{"formula": "Zr3RuO", "sg": "Cmcm", "xc": "r2SCAN, for the best-conducting or the mean polarisation", "remark": "above a zero of ε1 at 0.40 eV that is too damped to count", "lowest plasmon energy (best-conducting or mean polarization) [eV]": 9.96}
{"formula": "Mg7Pb", "sg": "P-6m2", "xc": "SCAN", "volume per atom [Å³/atom]": 22.9}
{"formula": "indium trifluoride (InF3)", "sg": "Pm-3m", "xc": "r²SCAN", "electron DOS effective mass [m_0]": 0.44, "effective conduction band density of states (300 K) [per cm³]": 7.2e+18, "effective mass (holes) [m_0]": 3.3, "mdh* [m_0]": 21, "effective density of states in the valence band at room temperature [per cm³]": 2.5e+21, "energy separation between the two highest valence bands [eV]": 0.00}
{"formula": "ordered TiGe0.5Si0.5", "sg": "P21/m", "xc": "r²SCAN", "Ti RMS displacement per axis at 298 K [angstrom]": 0.065, "Ge RMS displacement per axis at 298 K [angstrom]": 0.066, "Si RMS displacement per axis at 298 K [angstrom]": 0.065}
{"formula": "BaCoSi2", "sg": "Pmmn", "xc": "r²SCAN", "bare intraband plasma frequency ħω_p [eV]": 3.60, "minimum unscreened ħω_p over polarizations [eV]": 1.11, "position of the lowest plasmon resonance [eV]": 12.57, "plasmonic figure of merit −ε′/ε″ at 633 nm": 0.14, "opaque-surface solar absorptance α_sol [%]": 50}
{"formula": "Ni3AlO6", "sg": "P21/m", "xc": "r²SCAN", "magnetic moment per atom [μB per atom]": 0.00}
{"formula": "PbGe2As2", "sg": "R-3m", "xc": "optB86b-vdW", "ρ [g/cc]": 7.27, "formation energy with respect to competing phases [meV atom⁻¹]": 53, "density of states at the Fermi level [per eV per atom]": 0.30}
{"formula": "perovskite cadmium metatitanate", "sg": "Pnma", "xc": "optB88-vdW", "remark": "doubtful", "average electron effective mass [m_0]": 0.83}
{"formula": "scheelite-type silver(I) perrhenate", "case": "holes", "xc": "HSE06 + spin-orbit coupling", "thermopower at room temperature for a doping level of 1e+18 cm⁻³ [μV/K]": 786, "thermopower at room temperature for a doping level of 1e+19 cm⁻³ [μV/K]": 588, "thermopower at room temperature for a doping level of 1e+20 cm⁻³ [μV/K]": 389, "thermopower at room temperature for a doping level of 1e+21 cm⁻³ [μV/K]": 192}
{"formula": "K2LaSbTe4", "sg": "P2/m", "xc": "r2SCAN+rVV10", "Bader volume averaged over K sites [Å³]": 22.7, "Bader volume averaged over La sites [Å³]": 23.7, "Bader volume averaged over Sb sites [Å³]": 25.9, "Bader volume averaged over Te sites [Å³]": 50.0}
{"formula": "KRuO4", "sg": "I41/a", "xc": "mBEEF", "DOS within ~0.4 eV of EF [states/eV per atom]": 0.409, "spin polarisation of the electronic states near the Fermi level [%]": 79.75, "largest local magnetic moment (spin contribution) [μB]": 0.510, "experiment": "ordered moment 0.57 μB (for Ru, 3.5 K, neutron powder diffraction)"}
{"formula": "Ca2MgZn6", "sg": "P-3m1", "xc": "r²SCAN", "remark": "metallic, and in good metals electrons carry most of the heat", "B/G ratio": 3.11, "vl [km/s]": 4.00, "transverse acoustic velocity [km/s]": 1.90, "average speed of sound [km/s]": 2.13, "Debye temperature θD [K]": 236, "κph,min [W/m-K]": 0.60}